Calculations on SrAuAs (P-6m2) with PBEsol yield a bulk modulus K of 64 GPa.
With r2SCAN, we obtain for CaO3Ru (#182) a maximum local spin magnetic moment μ_spin within a sphere of 0.69 μ_B and an energy of the most stable non-altermagnetic spin configuration with respect to the most stable altermagnetic one of -86 meV per magnetic atom.
With r2SCAN with HSE06 band edges, we obtain for F substituting for O in O3SrZr (#62) (4c site at fractional coordinates (0.48, 0.25, 0.57), growth optimized for forming this defect) (remark: further charges may be stable) a defect formation energy at mid-gap of -1.24 eV.
Calculations on B6ClNa3O10 (#19) with r2SCAN shifted to the HSE06 gap yield a refractive index extrapolated to infinite wavelength of 1.54, an electronic dielectric constant of 2.36, a refractive index at 589 nm of 1.55, a zero-frequency electronic birefringence Δn(0) of 0.036, a birefringence Δn at 589 nm of 0.037 and an Abbe value of 71.
With r2SCAN+rVV10 with HSE06 band edges, we obtain for a H interstitial defect in AgTe2Y (#113) (at the allowed chemical potentials that minimize its formation energy) a defect formation energy at mid-gap of 1.91 eV.
Calculations on AlInN2(100) (Pmc2_1) [wurtzite (11-20)] covered by CaCN2(01-12) (R-3m) with r2SCAN+rVV10 with HSE06 band edges yield a VBO (CaCN2 − AlInN2) of -0.73 eV and a CBO (CaCN2 − AlInN2) of 1.61 eV.
Calculations on the interface of InP with In0.8125Al0.1875As0.0625P0.9375 on InP(001) with HSE06 + SOC yield a CBO (In0.8125Al0.1875As0.0625P0.9375 − InP) of 0.222 eV, a VBO (InP − In0.8125Al0.1875As0.0625P0.9375) of 0.024 eV, a calculated E_g(InP) of 1.384 eV and a calculated E_g(In0.8125Al0.1875As0.0625P0.9375) of 1.630 eV.
Calculations on Al substituting for Sn in a sheet of SnAt2 (1 in 12) with SOGGA yield a total spin magnetic moment of the cell of 1 μ_B and a maximum site-projected spin moment of 0.204 μ_B.
Calculations on ScTi2W3C6 (R3m) with PBEsol yield a cell volume per atom of 10.2 Å³ per atom.
With r2SCAN, we obtain for Sc2HfZr3N6 (C2/m) a shear modulus G of 176 GPa, a tensile modulus of 427 GPa, a transverse contraction ratio of 0.21, a D_calc of 7.39 g/cc, a bulk modulus under hydrostatic loading of 250 GPa and a universal anisotropy of 0.07.
With AM05, we obtain for KAuSe2 (P4/mbm) (remark: doubtful: it includes the strain energy of another functional's geometry) a ΔH_f of -0.56 eV/atom.
With r2SCAN, we obtain for the (001) surface of Al2GaN5SiZn (#4) a surface energy of 2.09 J/m².
Calculations on MgSe8Ti4 (#12) with r2SCAN yield an average QTAIM atomic volume of Mg of 6.0 Å3, an average QTAIM atomic volume of Ti of 9.9 Å3 and an average QTAIM atomic volume of Se of 30.5 Å3.
With HSE06, we obtain for As4Ca3Ga2 (#15) a calculated bandgap energy of 1.21 eV.
With r2SCAN, we obtain for IrPdIn2 (P4/mmm) a width of the energy range where the principal components of Re ε differ in sign of 0.00 eV and a mean ε2 over 800–2500 nm (interband only, no Drude term) of 14.
Calculations on Ge7C (P-43m) (+0.8% biaxial strain in the (111) plane) with PBEsol yield a cell volume per atom of 20.1 Å³ per atom.
Calculations on NScSnZr (#186) (lattice fixed to that of ScTiSnN) with HSE06 yield a calculated bandgap energy of 0.00 eV.
Calculations on Ba2O7Ta2 (#71) with G0W0@r2SCAN yield a bandgap calculated with G0W0 of 4.11 eV.
Calculations on AgBr6NaSb (#149) with r2SCAN+rVV10 yield a N(E_F) including spin-orbit coupling of 0.54 per eV per atom.
With r2SCAN+rVV10, we obtain for C11H13ON4Cl (#1) a cell volume per atom of 9.2 Å³ per atom. In experiments on it, the volume is 9.87 Å³/atom (293 K, diffraction).
Calculations on an Al–Al defect pair (Al_{Si}–Al_{Si}) in c-Si with HSE06 yield a transition level ε(0/1−) measured from the VBM of 0.46 eV, a transition level ε(0/1−) measured down from the CBM of 0.68 eV, a transition level ε(1−/2−) measured from the VBM of 1.04 eV and a transition level ε(1−/2−) measured down from the CBM of 0.10 eV.
With r2SCAN with HSE06 band edges, we obtain for vanadium substituting for Si in α-N4Si3 (Wyck. 6c, x/a = 0.08, y/b = 0.51, z/c = 0) a ZPL energy for electron capture by the 0 charge state of 3.08 eV, a Franck-Condon shift d_FC for capture of an electron by a center of charge 0 of 0.67 eV, a mean phonon energy ħω for electron capture at q = 0 of 108 meV, a lower limit on the Huang–Rhys factor for electron capture by a center of charge 0 of 6.2, a classical barrier for nonradiative electron capture in the 0 charge state of 2.18 eV and a luminescence peak if a centre of charge 0 captures an electron radiatively of 2.41 eV.
Calculations on the tetragonal zirconia-structured HfO2(001)/Cd(0001) interface with r2SCAN+rVV10 yield a film–substrate separation of 2.68 angstrom.
With r2SCAN, we obtain for LaN3O3SrTa2 (#1) a largest component of the Pockels tensor of 54.5 pm/V, a maximum n³r of 1193 pm/V and a largest electro-optic n³r normalised to the permittivity along the field of 15.9 pm/V.
With PBEsol, we obtain for La3Pd4 (#148) a net magnetization of 0.00 μB per atom.
Calculations on AgInS2(101) (I-42d) covered by AgInSe2(101) (I-42d) with HSE06 (remark: not checked against measurements) yield a VBO (AgInSe2 − AgInS2) of 0.35 eV and a CBO (AgInSe2 − AgInS2) of -0.22 eV.
Calculations on DyLiO8W2 (#13) with r2SCAN shifted to the HSE06 gap (remark: 4f levels left out) yield an energy at which direct absorption first reaches 1 per micrometre of 5.27 eV, a calculated excess of the optical onset over the energy gap of 0.16 eV, an energy at which direct absorption first reaches 10 per micrometre of 5.36 eV, an optical absorption coefficient for vertical transitions at a wavelength of 589 nm of 0.00 per μm and an ideal solar cell efficiency for a 0.5 μm thick absorber with direct absorption only of 0.0 %.
Calculations on Pt3Zn10 (#8) with r2SCAN yield a ρλ along the worst axis of 24.7 ×10⁻¹⁶ Ω m².
With r2SCAN, we obtain for Ag2HO4P (#151) a largest electronic linear electro-optic coefficient r^el of 0.44 pm/V.
With r2SCAN, we obtain for Cd2UTcO8 (Cmmm) an absolute local spin moment on Tc including SOC of 0.46 μ_B.
Calculations on ZrMo2(110) (Fd-3m)/TiSi2(021) (Cmcm) with r2SCAN+rVV10 yield a W_sep of 4.55 J/m², a minimum distance across the interface d_min of 2.41 angstrom and an interfacial contact potential of -1.08 eV.
Calculations on VNi3(001) (I4/mmm)/ZrOS(100) (P2_13) with r2SCAN+rVV10 (remark: this method failed a lab check: work of separation) yield a W_sep of 2.88 J/m².